For iron, the first ionization energy is 7.90 eV.

For neodymium, the first ionization energy is 5.53 eV.

Indium's first ionization energy is 5.79 eV.

What is the first ionization energy of hafnium? It is 6.83 eV.